hexagonal TaMo3Se8 (space group P-6m2, #187); r²SCAN+D3(BJ); a-axis lattice constant 3.342 Å; c-axis lattice parameter 25.90 Å; crystal density 7.295 g/cm³; avg. NN distance r_NN 2.543 Å; minimum distance from Ta to its nearest neighbors 2.569 Å; longest center-to-vertex distance in the Ta coordination polyhedron 2.569 Å
θ-aluminium oxide, at 3 GPa; r2SCAN; a-axis lattice constant 11.72 Å; length of lattice vector b 2.896 Å; c-axis lattice parameter 5.598 Å; crystal density 3.673 g/cm³; avg. NN distance r_NN 1.778 Å; minimum distance from O to its nearest neighbors 1.748 Å [lab value: Al2O3 (C2/m): a = 11.854, b = 2.904, c = 5.622 Å (neutron powder diffraction, on the paper's own axes); Al2O3 (θ, C2/m) at ambient pressure: density 3.69 g/cm³]
orthorhombic perovskite sodium manganese trifluoride; vdW-DF-cx; a-axis lattice constant 5.784 Å; length of lattice vector b 8.009 Å; c-axis lattice parameter 5.541 Å [lab value: a = 5.747, b = 8.004, c = 5.548 Å (diffraction, on the paper's own axes)]
monoclinic Ge3Si4C3 (space group Cm, #8); r2SCAN; a-axis lattice constant 11.55 Å; length of lattice vector b 3.399 Å; c-axis lattice parameter 8.659 Å
cubic Dy4Pt4BiSb3 (space group P-43m, #215); PBEsol; a-axis lattice constant 6.568 Å; crystal density 11.75 g/cm³; avg. NN distance r_NN 2.828 Å
chalcopyrite zinc tin phosphide (space group I-42d, #122); MS2; a-axis lattice constant 5.660 Å; c-axis lattice parameter 11.360 Å [lab value: a = 5.65, c = 11.3 Å (chalcopyrite, 298 K)]
Ta4RhFe3 (space group P4/mmm); PBEsol; a-axis lattice constant 4.321 Å; c-axis lattice parameter 6.179 Å; crystal density 14.31 g/cm³; avg. NN distance r_NN 2.642 Å; minimum distance from Fe to its nearest neighbors 2.628 Å; longest center-to-vertex distance in the Fe coordination polyhedron 2.685 Å
Pt3NiGe4 (space group Pm); r2SCAN; a-axis lattice constant 5.620 Å; length of lattice vector b 3.658 Å; c-axis lattice parameter 6.103 Å; crystal density 12.37 g/cm³; avg. NN distance r_NN 2.443 Å; conventional unit cell angle β 90.04 degrees
cubic LuLa3O (space group Pm-3m, #221); r2SCAN; a-axis lattice constant 5.163 Å; crystal density 7.330 g/cm³; avg. NN distance r_NN 2.796 Å; average nearest-neighbor distance around Lu (CN = 12) 3.651 Å
GaAl2N3 (space group Immm), +1.5% biaxial strain in the (010) plane; r2SCAN; a-axis lattice constant 2.943 Å; length of lattice vector b 4.051 Å; c-axis lattice parameter 8.836 Å; crystal density 5.224 g/cm³; avg. NN distance r_NN 2.026 Å; minimum distance from Ga to its nearest neighbors 2.025 Å
trigonal CaSnF6 (space group P312, #149), at 4 GPa; r2SCAN; a-axis lattice constant 4.983 Å; c-axis lattice parameter 5.118 Å; crystal density 4.115 g/cm³; avg. NN distance r_NN 1.995 Å; minimum distance from F to its nearest neighbors 1.963 Å; longest center-to-vertex distance in the F coordination polyhedron 1.963 Å
Heusler Rh2CuSn; vdW-DF-cx; a-axis lattice constant 6.141 Å [lab value: a = 6.146 Å (Heusler)]
orthorhombic HfCuPb (space group Pnma, #62), +2% biaxial strain parallel to (100); r2SCAN; a-axis lattice constant 6.754 Å; length of lattice vector b 4.080 Å; c-axis lattice parameter 8.622 Å; crystal density 12.56 g/cm³; avg. NN distance r_NN 2.708 Å; minimum distance from Hf to its nearest neighbors 2.778 Å
monoclinic BeZnS2 (space group Cm, #8); PBEsol; a-axis lattice constant 6.247 Å; length of lattice vector b 3.608 Å; c-axis lattice parameter 6.277 Å; crystal density 3.446 g/cm³; avg. NN distance r_NN 2.152 Å; average nearest-neighbor distance around S (CN = 4) 2.216 Å
rhombohedral AuBi2As (space group R3m, #160), substitutional Pb on the As site, 1/7 substitution; r2SCAN; a-axis lattice constant 4.100 Å; c-axis lattice parameter 22.18 Å; average bond length at the dopant site (6 nearest neighbors) 3.218 Å; atomic volume change ΔΩ/Ω_0 2.198 %
triclinic Mo2CoAl9 (space group P1, #1); r2SCAN; a-axis lattice constant 4.841 Å; length of lattice vector b 4.841 Å; c-axis lattice parameter 9.078 Å
PdSnSe3, Bi substituting for Se (next to 3 Pd) in a sheet, 1 in 12; r2SCAN; a-axis lattice constant 3.857 Å; length of lattice vector b 6.676 Å; vertical distance between the top and bottom atoms 6.623 Å; average bond length at the dopant site (3 nearest neighbors) 2.737 Å; ΔA_atom/A_atom 1.788 %
hexagonal InGaS3 (space group P61, #169); HSE06; a-axis lattice constant 6.790 Å; c-axis lattice parameter 18.14 Å; crystal density 3.863 g/cm³; avg. NN distance r_NN 2.312 Å; minimum distance from S to its nearest neighbors 2.251 Å; longest center-to-vertex distance in the S coordination polyhedron 2.692 Å [lab value: a = 6.631, c = 17.929 Å (single crystal, 100 K, single-crystal X-ray diffraction)]
triclinic C20H20S2 (space group P-1, #2), at 1 GPa; HSE06+D3; a-axis lattice constant 4.451 Å; length of lattice vector b 7.596 Å; c-axis lattice parameter 11.24 Å; crystal density 1.443 g/cm³; avg. NN distance r_NN 1.175 Å; minimum distance from C to its nearest neighbors 1.081 Å
MgScRhPd, (110) film, thickness ≈ 11 Å; PBEsol; a-axis lattice constant 4.474 Å; length of lattice vector b 6.327 Å; avg. NN distance r_NN 2.671 Å; vertical distance between the top and bottom atoms 9.373 Å
hexagonal La3TiBi5 (space group P63/mcm, #193), substitutional K on the La site, 1/12 substitution; r2SCAN; a-axis lattice constant 9.804 Å; c-axis lattice parameter 6.533 Å; average bond length at the dopant site (13 nearest neighbors) 3.661 Å; atomic volume change ΔΩ/Ω_0 0.433 %
cubic Cs2KAlCl6 (space group Fm-3m, #225); r2SCAN; a-axis lattice constant 10.64 Å; crystal density 2.999 g/cm³; avg. NN distance r_NN 2.690 Å
orthorhombic AgZn5 (space group Cmmm, #65), uniaxially strained by -1.5% along [010]; r2SCAN; a-axis lattice constant 3.892 Å; length of lattice vector b 11.64 Å; c-axis lattice parameter 3.853 Å; crystal density 8.271 g/cm³; avg. NN distance r_NN 2.692 Å; minimum distance from Zn to its nearest neighbors 2.669 Å
CaC2-type lutetium dicarbide (space group I4/mmm, #139); r²SCAN+D3; a-axis lattice constant 3.540 Å; c-axis lattice parameter 6.007 Å [lab value: a = 3.563, c = 5.964 Å (diffraction)]
trigonal Cd5ZnS2Te4 (space group P3m1, #156); r2SCAN; a-axis lattice constant 4.421 Å; c-axis lattice parameter 21.73 Å; crystal density 5.428 g/cm³; avg. NN distance r_NN 2.637 Å
CoPt3Cu4 (space group P-1); r2SCAN; a-axis lattice constant 2.703 Å; length of lattice vector b 4.597 Å; c-axis lattice parameter 8.630 Å; crystal density 14.13 g/cm³; avg. NN distance r_NN 2.602 Å; average nearest-neighbor distance around Co (CN = 12) 2.632 Å
Pt5Se4 (space group P21/c); PBEsol; a-axis lattice constant 6.573 Å; length of lattice vector b 4.624 Å; c-axis lattice parameter 11.094 Å; angle between the a and c axes 101.40 degrees [lab value: a = 6.584, b = 4.602, c = 11.1 Å (single crystal, X-ray diffraction, on the paper's own axes)]
8H-silicon carbide, +0.5% biaxial strain parallel to (0001); r2SCAN; a-axis lattice constant 3.094 Å; c-axis lattice parameter 20.11 Å; crystal density 3.195 g/cm³; avg. NN distance r_NN 1.889 Å; minimum distance from Si to its nearest neighbors 1.888 Å; longest center-to-vertex distance in the Si coordination polyhedron 1.894 Å [lab value: unstrained SiC (8H, P63mc): a = 3.079, c = 20.147 Å (300 K); unstrained SiC (phase not stated): density 3.2 g/cm³ (fibre)]
cubic BAs (space group F-43m), at 12 GPa; r2SCAN; a-axis lattice constant 4.668 Å; crystal density 5.598 g/cm³; avg. NN distance r_NN 2.021 Å; minimum distance from B to its nearest neighbors 2.021 Å; longest center-to-vertex distance in the B coordination polyhedron 2.021 Å; ΔV/V -7.080 % [lab value: BAs (F-43m) at ambient pressure: a = 4.777 Å; BAs (zincblende, F-43m) at ambient pressure: density 5.22 g/cm³ (300 K)]
chalcopyrite copper gallium disulfide, substitutional Bi on the S site, 1/16 substitution; r2SCAN; a-axis lattice constant 5.371 Å; c-axis lattice parameter 10.64 Å; average bond length at the dopant site (4 nearest neighbors) 2.612 Å; atomic volume change ΔΩ/Ω_0 3.238 %
In2Ga3P3Se3 (space group Pmm2); r2SCAN; a-axis lattice constant 3.950 Å; length of lattice vector b 12.16 Å; c-axis lattice parameter 5.574 Å; crystal density 4.767 g/cm³; avg. NN distance r_NN 2.419 Å; average nearest-neighbor distance around Se (CN = 2) 2.527 Å
monoclinic Ge6Si3C (space group Cm, #8), substitutional Sn on the Ge site (site 3 of 6), 1/18 substitution; r2SCAN; a-axis lattice constant 6.671 Å; length of lattice vector b 3.851 Å; c-axis lattice parameter 15.88 Å; average bond length at the dopant site (4 nearest neighbors) 2.520 Å; atomic volume change ΔΩ/Ω_0 1.904 %